Formula, Symmetry, Case, Functional, Remark, Result, lab value
α-quartz silicon(IV) oxide, -, nearest-neighbor P_Si–C_O pair, PBE0, -, (+1/0) defect level above the top of the valence band 3.62 eV, -
Ag2Zn3Al3, C2/m, -, r²SCAN, -, Ag 4d projected DOS at the Fermi level (states/eV per Ag atom) 0.058; Zn 3d projected DOS at the Fermi level (states/eV per Zn atom) 0.008; Al 3p projected DOS at the Fermi level (states/eV per Al atom) 0.29, -
LiBe4In4Al5Si6N20, "Pc, #7", -, DD-r2SCANH with spin-orbit coupling, -, computed band-gap energy 5.27 eV, -
tetragonal zirconia-structured HfO2(101)/Ru(0001) interface, -, -, r2SCAN+rVV10, -, interface distance d_int 1.59 angstrom, -
(211) Ti2MnB2 surface, "P4/mbm, #127", treated as non-magnetic, r²SCAN, -, γ_surf 3.44 J/m^2, -
Na2NpPuCl8, "P2/m, #10", -, r2SCAN+rVV10, -, m*_h (∥ [101]) 3.7 m_0, -
ZnAg2SiTe4, "I-42m, #121", -, PET-OMat-S+D3(BJ) (machine-learned potential), -, arithmetic mean of the Voigt and Reuss shear moduli 15.30 GPa; E_VRH 41.54 GPa; elastic constant C11 59.18 GPa; elastic constant C12 40.15 GPa; elastic constant C13 43.70 GPa; elastic constant C33 66.18 GPa, -
CaZrRh2, "P4/mmm, #123", -, r²SCAN, -, color coordinate L* 73; CIELAB a* 1; b* value 10; CIELAB chroma C* 10, -
BiSbAs2, R3m, -0.5% uniaxial strain along [1-100], rVV10, -, wavenumber of the lowest-lying optical phonon at the Brillouin zone centre (negative if imaginary) 37.53 cm^-1, -
alpha-manganic oxide, "Pbca, #61", -, "BEEF-vdW, with its ensemble's spread", -, formation energy -1.73 eV atom⁻¹, formation enthalpy = -958 kJ/mol (orthorhombic)
ZrSSe, Pmn21, -, r2SCAN+D3(BJ)-ATM, -, average volume per atom 24.8 Å³/atom, -
Sc3Zr2In3, "Immm, #71", -, r²SCAN, -, elastic stiffness C44 46.3 GPa; elastic stiffness C55 61.5 GPa; elastic stiffness C66 59.1 GPa, -
ZnAu3GaSe4, "P2/m, #10", -, r2SCAN+rVV10, -, magnetic moment 0.00 μ_B/atom, -
KIn2PuI6, "R3, #146", -, r2SCAN+rVV10, -, average volume per atom 45.4 Å³/atom, -
TaMo2N3, "R32, #155", -, HSE, -, compression modulus 384 GPa, -
Ho6ErS8, Fm-3m, -, r²SCAN, -, formation energy -2.35 eV atom⁻¹, -
polar orthorhombic hafnium(IV) oxide, "Pca2_1, #29", Ir_Hf, HSE, -, "PL FWHM (300 K, electron capture, initial charge 0) 0.67 eV", -
Ta2Cr3Mn, "R-3m, #166", -, r²SCAN, -, magnetic moment 0.00 μ_B/atom, -
cubic antiperovskite Sr3BiN, -, -, HSE, -, computed direct band gap 0.92 eV; computed E_gap with SO coupling 0.58 eV; computed direct band gap with SOC 0.58 eV, "band gap = 0.89 eV (powder, diffuse reflectance)"
Ga2Si2O7, "C2/m, #12", -, r²SCAN, elastically unstable, elastic stiffness C46 -54.8 GPa, -
ScCu2Ag3, "Imm2, #44", -, GGA-PBEsol, -, average volume per atom 15.8 Å³/atom, -
diamond-cubic germanium, -, "W interstitial migration, charge state +1, unpaired electrons: 1", r²SCAN, "The search reached its limit of time before it had tried every likely hop, so a lower path is likelier than usual; If the spin changes on the way, to 3 unpaired electrons, the barrier in r2SCAN in the smaller cell could be as low as 0.66 eV", migration barrier for 3D diffusion 1.04 eV, -
CdAl2O4, P-42m, -, HSE, -, computed E_g^dir 4.181 eV, -
Ti2Pd9Zn, "P4/mmm, #123", -, r²SCAN, -, compression modulus 183 GPa, -